Crystal	Space group	Case	observed	Functional	Remark	Result
triclinic C6H4F4Br2N2	P-1	-	-	HSE06+D3	-	a-axis length 6.111 angstrom; lattice parameter b 5.994 angstrom; c-axis length 7.565 angstrom; D_calc 2.257 g cm⁻³; mean nearest-neighbor separation 1.291 angstrom
rhombohedral ZnMn2TiO6	R3	(0001)-plane biaxial strain: -1.5%	-	HSE06	-	a-axis length 4.951 angstrom; c-axis length 14.25 angstrom; D_calc 5.253 g cm⁻³; mean nearest-neighbor separation 1.899 angstrom; minimum first-shell distance around Mn 1.861 angstrom; longest Mn–neighbour distance in the first coordination sphere 2.250 angstrom
trigonal InAl5As4Sb2	P3m1	-	-	r²SCAN	-	a-axis length 4.160 angstrom; c-axis length 20.68 angstrom
tetragonal Rb2CrF5	P4/mmm	point defect O_F (2-fold site), on 1 of 20 sublattice sites	-	r²SCAN	-	a-axis length 6.219 angstrom; c-axis length 3.841 angstrom; doped-site bond distance d_avg, averaged over the 2 nearest neighbours 1.814 angstrom; volume change per atom -0.907 %
orthorhombic silicon monotelluride	Cmc2_1	(010)-plane biaxial strain: -3%	-	r²SCAN+D3(BJ)	-	a-axis length 3.717 angstrom; lattice parameter b 15.11 angstrom; c-axis length 3.937 angstrom; D_calc 4.677 g cm⁻³; mean nearest-neighbor separation 2.423 angstrom; minimum first-shell distance around Si 2.337 angstrom
δ′-strontium metasilicate	-	point defect Ge_Si (site 1 of 2), on 1 of 8 sublattice sites	-	HSE06	-	a-axis length 7.501 angstrom; lattice parameter b 6.124 angstrom; c-axis length 13.51 angstrom; doped-site bond distance d_avg, averaged over the 4 nearest neighbours 1.754 angstrom; volume change per atom 0.955 %
tetragonal Nb8Ag	I4/mmm	-	-	r²SCAN	-	a-axis length 9.770 angstrom; c-axis length 3.392 angstrom; D_calc 8.728 g cm⁻³; mean nearest-neighbor separation 2.831 angstrom; minimum first-shell distance around Ag 2.894 angstrom; longest Ag–neighbour distance in the first coordination sphere 3.392 angstrom
tetragonal K2ZnSn2Se6	P4/ncc	-	a = 8.151, c = 19.57 Å (293 K, diffraction)	RPBE	it relaxed far from the starting structure	a-axis length 8.884 angstrom; c-axis length 20.235 angstrom